Calculated properties

CaNi4O6 [Cmcm, orthorhombic] | r2SCAN+rVV10 | formation enthalpy -1.54 eV atom⁻¹
CuMnGaTe4 [P4122, tetragonal] | r2SCAN+rVV10 | mean atoms-in-molecules (AIM) charge on Cu 0.22 e | mean atoms-in-molecules (AIM) charge on Mn 0.89 e | mean atoms-in-molecules (AIM) charge on Ga 0.74 e | mean atoms-in-molecules (AIM) charge on Te -0.46 e
YAu2Ga4 [Pnma, orthorhombic] | r2SCAN meta-GGA | EFG tensor eigenvalue Vzz for Y 3.59 ×10²¹ V/m² | η of the EFG at Y 0.42
sulvanite-type Cu3VTe4, temperature: 300 | Boltzmann equation in PBEsol | isotropic average of κph at T = 300 K from the Peierls-Boltzmann equation at the PBEsol level 6.09 W m-1 K-1 | phonon thermal conductivity κph in the direction where it is lowest, from the Boltzmann equation with the PBEsol functional at 300 K 6.09 W m-1 K-1 | ratio of highest to lowest directional lattice thermal conductivity at 300 K from the Boltzmann transport equation with PBEsol 1.00 | average phonon linewidth-to-frequency ratio at 300 K from the Boltzmann transport equation with PBEsol 0.89 % | κC/(κP + κC) at T = 300 K (PBEsol phonon BTE) 0.95 %
AgMoO2(PO4) [P21/c, monoclinic], niobium-for-molybdenum substitution (Nb_Mo), Wyckoff position 4e at (0.38, 0.6, 0.13) | r2SCAN with HSE06 band edges | ε(0/−1) − Ev 1.21 eV | Ec − ε(0/−1) 2.15 eV
K3BS3 [P21/c, monoclinic] | r2SCAN+rVV10 | conduction-band density-of-states effective mass 7.2 m₀ | effective density of states at the conduction band edge at 300 K 4.9e+20 cm^-3 | CB1–CB2 separation 0.00 eV | hole effective mass 2.9 m₀ | valence-band density-of-states effective mass 3.2 m₀ | VB effective density of states at 300 K 1.5e+20 cm^-3
LaNi2B2C(112) slab [I4/mmm, tetragonal], top layer B, then LaNi2C | r2SCAN meta-GGA | surface energy σ 1.31 J m-2
SrTa2O6 [Pnma, orthorhombic] | r2SCAN meta-GGA | Fröhlich coupling constant for electrons 3.17 | Eb of the large electron polaron 245.8 meV | large-polaron mass m_pol (electrons) 2.669 m₀ | hole Fröhlich coupling constant α 7.82 | electronic dielectric constant used for the polaron calculation 4.47 | total (electronic + ionic) dielectric constant used for polaron modeling 46.3
GeS [P4/nmm, tetragonal] | HSE06 hybrid DFT | high-frequency dielectric constant ε∞ 18.9 | index of refraction (n) 4.34 | double refraction 1.565 | reflectivity below the band gap 0.391 | high-frequency polarizability α∞ 8.45 Å³ per formula unit [expt.: GeS (Pnma): electronic permittivity = 14.8 (along c), refractive index = 3.267 (at 589 nm)]
CsNO3 [R3m, rhombohedral] | HSE06 hybrid DFT | formation enthalpy -1.01 eV atom⁻¹ [expt.: CsNO3 (II, P31): formation enthalpy = -494.2 kJ/mol (298 K)]
Al2MoO6 [P42/mnm, tetragonal], electrons | HSE06 with spin–orbit coupling | (PF/τ)_max (600 K) 14 ×10¹⁰ W/(m K² s) | (PF/τ)_max (900 K) 23 ×10¹⁰ W/(m K² s)
LaGdV2O8 [I-4m2] | r2SCAN shifted to the HSE06 gap | optical absorption edge at 1 μm⁻¹ (direct transitions only) 4.80 eV | theoretical excess of the optical onset over the energy gap 0.29 eV | optical absorption edge at 10 μm⁻¹ (direct transitions only) 5.19 eV | direct absorption coefficient at 589 nm 0.00 per μm | ideal PCE at 0.5 μm absorber thickness (direct transitions only) 0.0 %
CaNb2O6 [C2/m, monoclinic] | r2SCAN meta-GGA | ∂Eg/∂p 0.7 meV/GPa | theoretical ∂Eg/∂(ln V) -0.07 eV | theoretical direct band gap deformation potential ∂Eg,dir/∂ln V 0.00 eV | bulk modulus (K) 98.8 GPa
Rb2Au(HF2)F4 [I4/mmm, tetragonal] | r2SCAN meta-GGA | mean atomic volume 16.1 Å^3/atom
MgScSi6 [P4/mmm, tetragonal] | DFT (PBEsol) | formation enthalpy -0.06 eV atom⁻¹
TiNbRh6Tl4 [Cmmm, orthorhombic] | HSE06 hybrid DFT | density of states within about 0.4 eV of the Fermi energy 0.387 states/eV per atom
KPbSbBr6 [P-31c, trigonal] | r2SCAN+rVV10 shifted to the HSE06 gap | optical absorption edge at 1 μm⁻¹ (direct transitions only) 3.54 eV | theoretical excess of the optical onset over the energy gap 0.09 eV | optical absorption edge at 10 μm⁻¹ (direct transitions only) 3.74 eV | direct absorption coefficient at 589 nm 0.00 per μm | ideal PCE at 0.5 μm absorber thickness (direct transitions only) 1.1 %
Fm-3m TaN(100) on Cc Ga2S3(010) | r2SCAN+rVV10 with HSE06 band edges (remark: this method failed a lab check: a barrier's change between two metals on one substrate) | ΦBn 1.13 eV | ΦBp 1.85 eV
Li3LaP2 [P-3m1, trigonal] | r2SCAN meta-GGA | EFG tensor eigenvalue Vzz for La -1.64 ×10²¹ V/m² | η of the EFG at La 0.00 | magnitude of CQ(La) 8.16 MHz | maximum lanthanum nuclear quadrupole resonance (NQR) frequency 1.75 MHz | EFG tensor eigenvalue Vzz for P 0.41 ×10²¹ V/m² | η of the EFG at P 0.00
pyrite PdSe2, at 4 gigapascals | rMS-RPBEl | optical reflectivity at a wavelength of 589 nm 43.31 % | real part of the complex refractive index at 589 nm 2.276 | extinction coefficient k at 589 nm 2.308 | real part of the complex refractive index at 193 nm 1.636 | extinction coefficient k at 193 nm 1.256
Cs3FeSe3 [Cmce] | r2SCAN+rVV10 | crystallographic density Dx 4.46 g/cm^3
inverse Heusler Fe2RhSi | r2SCAN meta-GGA | second-order elastic constant C11 277 GPa | second-order elastic constant C12 197 GPa | second-order elastic constant C44 119 GPa
YScPtAu [P4mm] | r2SCAN meta-GGA | bulk elastic modulus 117 GPa
Ba9Ge4O(001) slab [I4/m, tetragonal], top layer Ba9Ge4O, then Ba9Ge4O, from the bulk band edges | r2SCAN meta-GGA | surface electron affinity (EA) 2.17 eV